Simulation summary

formula & symmetry & system & method & remark & result & experiment \\
\hline
Al$_{5}$Ba$_{5}$P & P-6m2 & point defect Sr$_\text{Ba}$ (9-fold site), substitution level 1/15 & HSE & - & near-Fermi-level density of states (DOS, window half-width ≈ 0.4 eV) 0.276 states/eV per atom & - \\
GaLuCl$_{6}$ & C2 & same cell size and shape as InGaCl$_{6}$ & HSE06+BSE & doubtful & E$_{B}$ of the lowest-lying direct exciton 1.490 eV; optical gap (lowest bright exciton) 3.978 eV; threshold energy for strong absorption (10 per micrometer) 3.860 eV; optical reflectivity at a wavelength of 589 nm 10.09 %; n at 589 nm 1.931 & - \\
AlGaSe$_{3}$ & Cc & - & r²SCAN & - & static k value 9.4 & - \\
In$_{3}$Ni$_{2}$Y$_{3}$ & P-62m & - & r²SCAN & - & In 5p orbital occupancy per atom 2.3; centre of gravity of the occupied In 5p states with respect to the Fermi energy -2.29 eV & - \\
CaZn2AlSi & Imm2 & - & r²SCAN & - & V/N 18.2 A^3/atom & - \\
Ga7AlSb8 & F-43m & Al 2p core level, reference: aluminium, in space group 225 & r²SCAN & - & electron binding energy with the valence band edge E$_{v}$ taken as zero 72.98 eV; core-level shift 0.28 eV; ΔBE (initial-state contribution) -0.04 eV; screening contribution to ΔE$_{B}$ 0.32 eV & - \\
Cu6TiGeSe8 & F-43m & - & r²SCAN & - & elastic stiffness C11 82.9 GPa; elastic stiffness C12 66.0 GPa; elastic stiffness C44 24.0 GPa & - \\
Al$_{2}$TeSe$_{4}$ & I4/m & - & r²SCAN+rVV10 and r²SCAN & - & hole Fröhlich coupling constant 1.38; hole-polaron binding energy E$_{b}$ 38 meV; h⁺ polaron eff. mass 1.2 mₑ & - \\
Sc$_{4}$BiTe$_{2}$Se & P2/m & - & r²SCAN & - & unscreened free-electron (Drude) plasma energy 3.08 eV; lowest unscreened intraband plasma energy over electric-field directions 2.59 eV; lowest plasmon energy ħω_pl 16.33 eV; solar absorptance of an opaque sample 58 %; light transmittance τ$_{v}$ of a 10 nm layer 49 %; bandwidth of hyperbolic dispersion 0.10 eV & - \\
InBa$_{3}$S$_{4}$Cl & I4/mcm & - & MS2 & - & unit cell dimension a 8.376 angstrom; c 14.451 angstrom & a = 8.361, c = 14.381 Å (296 K, diffraction) \\
GeSi$_{3}$O$_{8}$ & P3$_{2}$21 & point defect Al$_\text{Ge}$ & DD-RSH-CAM & further charges may be stable & acceptor ionization energy (0/1-) 3.49 eV; (0/1-) charge transition level below the CBM 6.48 eV & - \\
Ni$_{15}$Mn$_{4}$Nb & P4/mmm & - & r²SCAN & - & J$_{s}$ 1.13 T; Fermi-level spin polarization -36 % & - \\
Cr$_{5}$CuSe$_{8}$ & F-43m & - & PBEsol+DMFT & - & calculated E$_{gap}$ 0.00 eV & - \\
CrFeO$_{3}$ & R-3 & - & r²SCAN+U & - & shear modulus G 103 GPa; Young's modulus E 267 GPa; Poisson coefficient 0.30; density 5.21 g/cm³; hydrostatic bulk modulus 221 GPa; elastic anisotropy index Aᵁ 0.06 & CrFeO3 (R-3c): density 5 g/cm³ \\
Sr2Pd4In3Ge & P-4m2 & - & r²SCAN & - & average net Bader charge per Sr atom 1.43 e; average net Bader charge per Pd atom -0.88 e; average net Bader charge per In atom 0.28 e; average net Bader charge per Ge atom -0.18 e & - \\
umangite (Cu$_{3}$Se$_{2}$) & - & - & r²SCAN & - & ρλ product along the least favorable axis 26.3 ×10⁻¹⁶ Ω m²; spin polarisation of the current -7 % & - \\
CrTe$_{2}$ (111) surface & Pa-3 & - & r²SCAN & - & WF 5.17 eV & - \\
Ni$_{3}$Ta$_{2}$S$_{8}$ & Pbam & - & r²SCAN & - & calculated smallest direct gap including spin–orbit coupling (SOC) 0.81 eV & - \\
Nb6HI11 & Pccn & - & r²SCAN+rVV10 & - & average volume of niobium atoms by Bader partitioning 15.7 Å3; average volume of hydrogen atoms by Bader partitioning 3.3 Å3; average volume of iodine atoms by Bader partitioning 44.6 Å3 & - \\
MoTmBa$_{2}$O$_{6}$ & I4/mmm & - & r²SCAN+U & - & effective mass of electrons in the (001) plane 1.2 mₑ; electron effective mass along the c axis 0.60 mₑ & - \\
Rb2AuBi & Cmcm & - & r²SCAN+rVV10 & - & electron mass parallel to the b-axis 0.25 mₑ; electron effective mass along the c axis 0.25 mₑ; electron effective mass along the a axis 0.32 mₑ & - \\
Al$_{4}$NiYGe$_{2}$ & R-3m & - & r²SCAN & - & V/N 18.4 A^3/atom & - \\
Rb2NaHfOF5 & I4mm & - & r²SCAN & - & calculated minimum direct energy gap 5.68 eV; calculated E$_{gap}$ with SO coupling 5.65 eV & - \\
Zn$_{2}$GeO$_{4}$ & I4$_{1}$/amd & point defect Bi$_\text{Ge}$, substitution level 1/4 & vdW-DF2 & doubtful & total spin magnetic moment of the cell 0.359 μ_B; highest spin magnetic moment among all atomic sites 0.059 μ_B & - \\
Al$_{6}$GaCuLa$_{2}$ & P4mm & - & r²SCAN & - & shear modulus G 52.8 GPa; Young's modulus E 130 GPa; Poisson coefficient 0.23; density 4.73 g/cm³; hydrostatic bulk modulus 80.5 GPa; elastic anisotropy index Aᵁ 0.19 & - \\
CrAgCuCs$_{2}$Te$_{4}$ & Cm & - & PBEsol+DMFT & - & long-time d-shell moment in the paramagnet (maximum over sites) 3.541 μ_B; maximum instantaneous local moment of a d shell 3.730 μ_B & - \\
AlInMnS$_{4}$ & I-4 & - & r²SCAN, with HSE06's ε∞ & - & highest Γ-point phonon frequency including LO–TO splitting 464 cm^-1; largest principal refractive index 2.22 & - \\
zinc-blende AlP & F-43m & - & r²SCAN & - & fixed-lattice dE_VBM/dT at 300 K 0.23 meV/K; ZPR_v at fixed lattice constants 61 meV; VB edge energy shift ΔE$_{v}$ at 300 K excluding lattice expansion 104 meV & - \\
In2SnTe & I-42d & - & HSE & - & calculated minimum direct energy gap 0.23 eV; calculated E$_{gap}$ with SO coupling 0.00 eV & - \\
LiCs$_{5}$SbAs & R3m & - & PET-OMat-S (machine-learned potential) & - & G$_{VRH}$ 4.27 GPa; aggregate Young's modulus Y (VRH) 11.31 GPa; c$_{11}$ 19.72 GPa; c$_{12}$ 9.86 GPa; c$_{13}$ 3.27 GPa; c$_{33}$ 24.73 GPa & - \\
Cu$_{4}$Mg$_{2}$Ca & I4/mmm & - & r²SCAN & - & V/N 16.8 A^3/atom & - \\
Al$_2$BiSb & I$\bar{4}$2d, tetragonal & Sb vacancy, in the growth regime where the defect forms most readily & r²SCAN+rVV10 with HSE06 band edges & - & E$_{form}$ at the VBM (q = -3) 5.70 eV & - \\